trigonal LaAlWO6 (space group P312), cerium at the lanthanum position (CeLa), 1 in 6 | PBEsol | lattice constant a: 5.057 Å | lattice constant c: 5.130 Å | mean distance from the doped site to its 6 nearest neighbours: 2.395 Å | change in volume per atom: -0.410 %
trigonal Co3CuIn2 (space group P3m1), at 4.5 GPa | PBEsol | lattice constant a: 2.794 Å | lattice constant c: 12.23 Å | density: 9.438 g/cm³ | mean distance to the nearest neighbour: 2.498 Å | mean distance from the In site to its 12 nearest neighbours: 2.747 Å
27R-SiC (space group R3m), +1% uniaxial strain along [0001] | r²SCAN | lattice constant a: 3.076 Å | lattice constant c: 68.68 Å | density: 3.195 g/cm³ | mean distance to the nearest neighbour: 1.887 Å | shortest distance from Si to its first shell of neighbours: 1.886 Å | longest distance from Si to its first shell of neighbours: 1.909 Å; vs measured: unstrained SiC (27R, R3m): a = 3.08, c = 68 Å, density 3.21 g/cm³
orthorhombic CaAg4P2 (space group Cmmm), silicon at the phosphorus position (SiP), 8.33% Si | r²SCAN | lattice constant a: 4.146 Å | lattice constant b: 15.11 Å | lattice constant c: 4.108 Å | mean distance from the doped site to its nearest neighbour: 2.223 Å | change in volume per atom: -0.012 %
FePt2Pd6 (space group C2/m) | PBEsol | lattice constant a: 8.623 Å | lattice constant b: 3.864 Å | lattice constant c: 8.177 Å | density: 13.90 g/cm³ | mean distance to the nearest neighbour: 2.682 Å | β of the conventional cell: 108.0 °
trigonal Ba3Bi2TeO9 (space group P-3c1) | rev-vdW-DF2 | lattice constant a: 6.230 Å | lattice constant c: 14.809 Å; vs measured: a = 6.183, c = 14.864 Å (diffraction)
Cs2Hg3S4 (space group Ibam) | rev-vdW-DF2 | lattice constant a: 6.289 Å | lattice constant b: 11.765 Å | lattice constant c: 14.347 Å; vs measured: a = 6.278, b = 11.601, c = 14.431 Å (293 K, diffraction, on the paper's own axes)
HgZnSe2 (space group P-4m2), at 6 GPa | r²SCAN | lattice constant a: 4.039 Å | lattice constant c: 5.847 Å | density: 7.381 g/cm³ | mean distance to the nearest neighbour: 2.448 Å | shortest distance from Se to its first shell of neighbours: 2.399 Å | longest distance from Se to its first shell of neighbours: 2.594 Å
tetragonal ordered Zn0.5Cd0.5CsF3 (space group P4/mmm), at 3 GPa | HSE06 | lattice constant a: 4.352 Å | lattice constant c: 8.575 Å | density: 5.701 g/cm³ | mean distance to the nearest neighbour: 2.283 Å | mean distance from the Cs site to its 12 nearest neighbours: 3.063 Å